DFT results

Compound	Space group	Case	Method	Remark	Result	experiment
LiBTe₂	No. 122	-	r2SCAN+rVV10	-	static dielectric constant 8.6	-
CoCrF₆	No. 87	-	r2SCAN+U	-	net magnetic moment 0.12 μB per atom	-
ZrHfC2	P4/mmm	on the lattice of ZrTaC2	r2SCAN	-	resistivity at 300 K 12.9 μΩ cm	-
Sr₃VN₃	No. 63	-	r2SCAN+rVV10	-	formation energy -1.15 eV per atom	-
GaAl₂P₃	No. 119	uniaxial strain ε = +0.8% along [001]	PET-OMat-S (machine-learned potential)	-	volume 20.9 Å³ per atom	-
δ-AuSn	P63/mmc	+3% biaxial strain in the (11-20) plane	r2SCAN	-	density of states within about 0.2 eV of the Fermi level 0.330 states/eV per atom; mean Fermi velocity 11.49 10⁵ m/s; mean in-plane stress, positive in tension 2.634 GPa	-
aluminum arsenide (AlAs)	-	uniaxial strain ε = -1% along [001]	LDA	doubtful: the result may have an error that comes from the set-up or the analysis	mean electron effective mass 0.33 electron masses	unstrained AlAs (F-43m): electron mass = 0.71 m_e (density-of-states, X minimum)
niobium (Nb)	-	(001) plane strained biaxially by -0.75%	optB86b-vdW	-	density of states within about 0.2 eV of the Fermi level 1.494 states/eV per atom; mean Fermi velocity 5.674 10⁵ m/s; Drude plasma energy (mean over directions) 9.441 eV; Drude plasma energy (in the basal plane) 9.477 eV; Drude plasma energy (along c) 9.367 eV; resistivity times mean free path, ρλ (mean over directions) 3.818 10⁻¹⁶ Ω m²	unstrained Nb (Im-3m): plasma energy = 7.91 eV (from infrared Drude fit, optical), plasma energy = 7.21 eV (from infrared Drude fit, optical), product of resistivity and mean free path = 3.72 10⁻¹⁶ Ω m² (the material constant of Mayadas et al.)
BaCdSnTe₄	No. 82	-	r2SCAN	-	Debye mean of the sound speeds 1.58 km/s; highest sound speed in any direction 2.69 km/s; lowest sound speed in any direction 1.26 km/s; acoustic impedance of a polycrystal 13.4 MRayl; least lattice thermal conductivity at 300 K by Cahill's model 0.26 W/(m K)	-
Cs₄SnSeCl₄	No. 12	-	HSE06	-	calculated band gap 2.16 eV	-
Nd₃CuAl₅	No. 189	NM calculation	r2SCAN	-	density 5.30 g/cm³; states at Fermi level 0.545 per eV per atom	-
CsRh₂As₂	No. 139	-	r2SCAN	-	resistivity at 300 K 23.0 μΩ cm	-
SrH2	Fm-3m	-	r2SCAN+rVV10	-	volume 16.6 Å³ per atom	SrH2 (Pnma): volume = 14.93 Å³/atom (293 K, diffraction)
W₂ReTcB₂	No. 8	-	r2SCAN	-	density 15.80 g/cm³; energy above competing phases 21 meV/atom; cohesive energy 7.32 eV/atom; states at Fermi level 0.55 per eV per atom	-
SrAlGeH	No. 156	temperature: 300	self-consistent phonons (a learned potential corrected by r2SCAN, on DFT's structure as the potential relaxed it when warm)	-	lowest static frequency in the superlattice at 300 K by SCPH in a potential corrected to r2SCAN 47 cm⁻¹; static frequency of the softest mode that doubles the cell at 300 K by SCPH in a potential corrected to r2SCAN 79 cm⁻¹; static frequency of the lowest optical mode at Γ at 300 K by SCPH in a potential corrected to r2SCAN 117 cm⁻¹; static frequency of the lowest optical mode at Γ, if it's polar, at 300 K by SCPH in a potential corrected to r2SCAN 117 cm⁻¹; anharmonicity σ at 300 K by SCPH in a potential corrected to r2SCAN 0.30; vibrational free energy at 300 K by SCPH in a potential corrected to r2SCAN 31.5 meV per atom	-
SrMnBr₄	No. 10	-	r2SCAN+U+rVV10	-	formation energy -1.77 eV per atom	-
ordered GaTe₀.₂₅Se₀.₇₅	No. 156	uniaxial strain ε = -1.5% along [11̄00]	PET-OMAD-S+D3(BJ) (machine-learned potential)	-	energy relative to the unstrained cell 1.342 meV/atom; uniaxial stress, positive in tension -1.192 GPa	-
AgCu₂Sn	No. 187	-	r2SCAN	-	volume 17.7 Å³ per atom	-
TiPdGe	No. 62	-	r2SCAN	-	density 8.12 g/cm³; energy above competing phases -77 meV/atom; cohesive energy 4.96 eV/atom; states at Fermi level 0.11 per eV per atom	-
α-Sn	Fd-3m	+1% uniaxial strain along [111]	PET-OMat-S (machine-learned potential)	-	lowest optical phonon at the zone centre (negative if imaginary) 175.3 cm⁻¹	-
ordered AlSb₀.₅As₀.₅	No. 115	-	PBE	-	volume 26.7 Å³ per atom	-
Ti₃Fe₂Co₂Sn	No. 166	double counting: fixed, kelvin: 600	PBEsol+DMFT at 600 K with a fixed double counting	-	magnetic ions' share of the states at the poorer edge of the gap by DMFT, taken as 0 if there is no gap or a wide band sets it 0.0 %	-
RuPtAgTi	No. 216	-	r2SCAN	without LO-TO splitting	highest zone-center phonon frequency 197 cm⁻¹	-
rock-salt hafnium carbide	-	(001) plane strained biaxially by -0.8%	PBE	without LO-TO splitting	highest zone-center phonon frequency 449 cm⁻¹	-